Formula; Space group; Theory; Result; measured
ZrSiO4; I41/amd; PBE0; "calculated minimum direct band gap 7.56 eV; ρ_calc 4.66 g/cm³"; density = 4.7 g/cm³ (zircon, 298 K)
Li3PaSe4; C2/m; r2SCAN+rVV10; calculated minimum direct band gap 1.64 eV; -
antifluorite dicalcium stannide; -; DFT-r2SCAN; calculated minimum direct band gap 0.97 eV; Ca2Sn (PbCl2 type, Pnma): band gap = 0.9 eV
Ra3SnS4; R3m; DFT-HSE06; calculated minimum direct band gap 2.31 eV; -
BaAl(BO3)F2; P-62c; DFT-r2SCAN; calculated minimum direct band gap 7.34 eV; optical gap = 7.52 eV (UV absorption edge)
NaZnP; P63/mmc; DFT-r2SCAN; calculated minimum direct band gap 1.64 eV; -
Cs2AgYF6; Fm-3m; DFT-HSE06; "calculated minimum direct band gap 5.62 eV; ρ_calc 4.73 g/cm³; formation energy ΔE_cp relative to the most competing phases -10 meV/atom"; -
KBiPt2O6; C2/m; DFT-HSE06; calculated minimum direct band gap 1.61 eV; -
GeTe (germanium telluride); R-3m; DFT-HSE06; calculated minimum direct band gap 0.15 eV; -
Li4Fe3MoO8; R-3m; r2SCAN+U; calculated minimum direct band gap 1.02 eV; -
Na2SnTeO6; P21/c; DFT-HSE06; calculated minimum direct band gap 3.11 eV; -
Ba10V6O25; P-6; DFT-HSE06; calculated minimum direct band gap 3.68 eV; -
Cs2HgSiF6; Fm-3m; DFT-HSE06; calculated minimum direct band gap 5.70 eV; -
La3InS6; Pnn2; DFT-HSE06; calculated minimum direct band gap 1.82 eV; -
K2CoH5; P4/mmm; DFT-r2SCAN; calculated minimum direct band gap 1.02 eV; -
CsCu3TiS4; P2; DFT-HSE06; calculated minimum direct band gap 2.77 eV; -